Simulation summary

r2SCAN meta-GGA predicts that Hf2NiN (Cmcm) has a mean atomic volume of 13.9 Å3/atom.
DFT (PBEsol) gives FrCsAgAlCl6 (F-43m) a mean atomic volume of 26.0 Å3/atom.
r²SCAN+rVV10 predicts that Nb2O2(Se2O5)(SeO3)2 (P1) has a mean atomic volume of 14.0 Å3/atom.
r2SCAN meta-GGA predicts that Sr2CuAu6Sn (C2/m) has a mean atomic volume of 23.8 Å3/atom.
When C18H18Cl2F4N2Pd (P-1) is measured, the volume is 11.18 Å³/atom (291 K, diffraction). r²SCAN+rVV10 gives C18H18Cl2F4N2Pd (P-1) a mean atomic volume of 10.3 Å3/atom.
r2SCAN meta-GGA gives Mn15Co4Ga (P4/mmm) a mean atomic volume of 13.3 Å3/atom.
r²SCAN+D3(BJ) gives AgTi4 (R-3m) a mean atomic volume of 16.9 Å3/atom.
r²SCAN+rVV10 predicts that Ba5In4Po4S7 (Imm2) has a mean atomic volume of 32.4 Å3/atom.
r²SCAN+rVV10 gives Rb3Ge2Br5Cl2 (I4/mmm) a mean atomic volume of 33.4 Å3/atom.
r2SCAN meta-GGA gives Ti10BBi6 (P-31m) a mean atomic volume of 19.3 Å3/atom.
r2SCAN meta-GGA predicts that AgCd2GaSe4 (Cm) (+2% biaxial strain in the (010) plane) has a mean atomic volume of 27.5 Å3/atom.
As measured, ZrSi2 (Cmcm) has a volume of 16.79 Å³/atom (diffraction). r²SCAN-L predicts that ZrSi2 (Cmcm) has a mean atomic volume of 16.8 Å3/atom.
r²SCAN+rVV10 gives Ba2RhIrSi2 (P-4m2) a mean atomic volume of 27.6 Å3/atom.
MACE-MPA-0 (machine-learned potential) gives Ba3BiO (R-3m) a mean atomic volume of 35.2 Å3/atom.
r²SCAN+rVV10 predicts that K2TlBiCl6 (R3) has a mean atomic volume of 33.2 Å3/atom.
DFT (PBEsol) gives YGe2 (I41/amd) a mean atomic volume of 21.1 Å3/atom.
PET-OMat-S (machine-learned potential) gives CoNi4Ru2Si4 (P3m1) a mean atomic volume of 12.2 Å3/atom.
PET-OMAD-S (machine-learned potential) predicts that B5N3PAs (Imm2) has a mean atomic volume of 8.2 Å3/atom.
In the lab, LaInO3 (Pnma) shows a volume of 13.97 Å³/atom (295 K, diffraction). DFT (PBEsol) predicts that orthorhombic LaInO3 (Pnma) has a mean atomic volume of 13.9 Å3/atom.
r2SCAN meta-GGA gives ScCo2RuB (P4/mmm) a mean atomic volume of 12.3 Å3/atom.
HSE06+D3 predicts that Kr (Fm-3m) has a mean atomic volume of 54.8 Å3/atom.
r²SCAN+rVV10 predicts that SrCaMgAs2 (Cmc21) has a mean atomic volume of 26.3 Å3/atom.
DFT (PBEsol) gives LuGaO3 (Pm-3m) a mean atomic volume of 10.8 Å3/atom.
r2SCAN meta-GGA predicts that YCu2Si (Cmcm) has a mean atomic volume of 16.2 Å3/atom.